DFT results

GFN1-xTB (tight binding) run on Mo4S5Se2Te in P3m1, #156 (remark: doubtful: it relaxed to a cell whose proportions differ from the given one's by over 8%) finished: volume = 18.5 Å³ per atom
DFT-r2SCAN run on Ba3Ce2UN6 in C2/m finished: volume = 18.2 Å³ per atom
r2SCAN+rVV10 run on NaBBr3 in P2_1/c, #14 finished: volume = 24.2 Å³ per atom
r2SCAN+rVV10 run on TlIn2NpI6 (thallium indium neptunium iodide) in R3, #146 finished: volume = 45.5 Å³ per atom
EAM (force field) run on Ti-Mo compound Ti4Mo3 in Cm, #8 finished: volume = 16.6 Å³ per atom
DFT-PBEsol run on Ga2Se2S in I4_1md, #109 finished: volume = 27.4 Å³ per atom
r2SCAN+rVV10 run on Nb-Ag-Cu compound NbAgCu4 in F-43m, #216 finished: volume = 13.1 Å³ per atom
DFT-r2SCAN run on Sc-Nb-Rh compound Sc3NbRh4 in P4/mmm, #123 finished: volume = 16.3 Å³ per atom
DFT-r2SCAN run on Cr-Fe-Ga compound CrFe14Ga in Cmmm, #65 finished: volume = 11.9 Å³ per atom
DFT-r2SCAN run on CaCuSb (calcium copper antimonide) in P6_3/mmc, #194 finished: volume = 23.4 Å³ per atom; vs experimental value: volume 23.29 Å³/atom (diffraction)
r2SCAN+U run on (H3O)Mn7FeO16 in P1, #1 finished: volume = 9.8 Å³ per atom
r2SCAN+rVV10 run on Ca3Br5Cl in Cmmm, #65 finished: volume = 32.1 Å³ per atom
DFT-PBEsol run on KNa2Sb in Fm-3m, +1.6% biaxial strain in the (001) plane finished: volume = 28.9 Å³ per atom
r2SCAN+rVV10 run on Tl3TmSc2Te6 in C2/m finished: volume = 31.8 Å³ per atom
DFT-r2SCAN run on Sc2AuSi3 (scandium gold silicide) in Fmmm, #69 finished: volume = 17.7 Å³ per atom
SevenNet-0 (machine-learned potential) run on PaCl4 (protactinium chloride) in I4_1/amd, #141 finished: volume = 27.6 Å³ per atom; vs experimental value: volume 26.25 Å³/atom (diffraction)